Measured properties

Measurements on ZnGa2Se4 (I-4, 14 atoms per cell) yield a volume of the conventional unit cell of 328 Å³.
Measurements on Cd3Ga2Ge3O12 (garnet, Ia-3d, Z = 8, X-ray diffraction) yield a volume of the conventional unit cell of 1810 Å³.
By experiment, one obtains for EuRhGe3 (I4mm, Z = 2) a volume of the conventional unit cell of 196 Å³.
Measurements on Sc2FeRu4RhB2 (P4/mbm, Z = 2, 298 K) yield a volume of the conventional unit cell of 262 Å³.
By experiment, one obtains for CoSbS (Pbca, 24 atoms per cell, diffraction) a volume of the conventional unit cell of 406 Å³.
By experiment, one obtains for Cu2Se (fluorite type, Fm-3m, 12 atoms per cell) a volume of the conventional unit cell of 191 Å³.
By experiment, one obtains for C11H13ClN2O (P-1, Z = 2, 296 K, diffraction) a volume of the conventional unit cell of 556 Å³.
By experiment, one obtains for C6H10O2NI (P-1, 40 atoms per cell, 293 K, diffraction) a volume of the conventional unit cell of 423 Å³.
Measurements on Fe3O4 (spinel, Fd-3m, Z = 8, X-ray diffraction) yield a volume of the conventional unit cell of 595 Å³.
By experiment, one obtains for Mn2Au (I4/mmm, 6 atoms per cell) a volume of the conventional unit cell of 95 Å³.
By experiment, one obtains for Al (Fm-3m, 4 atoms per cell, 298 K, 99.996% purity) a volume of the conventional unit cell of 66 Å³.
Measurements on Dy2FeGa8 (Ho2CoGa8 type, P4/mmm, Z = 1) yield a volume of the conventional unit cell of 198 Å³.
By experiment, one obtains for FeSn (β, CoSn type (B35), P6/mmm, Z = 3) a volume of the conventional unit cell of 108 Å³.
Measurements on Mg2Si (antifluorite, Fm-3m, Z = 4, 298 K) yield a volume of the conventional unit cell of 255 Å³.
Measurements on H2C2N (Pna21, Z = 8, 250 K, diffraction) yield a volume of the conventional unit cell of 420 Å³.
By experiment, one obtains for WSi2 (CrSi2 type, hexagonal, P6222, Z = 3, 300 K) a volume of the conventional unit cell of 118 Å³.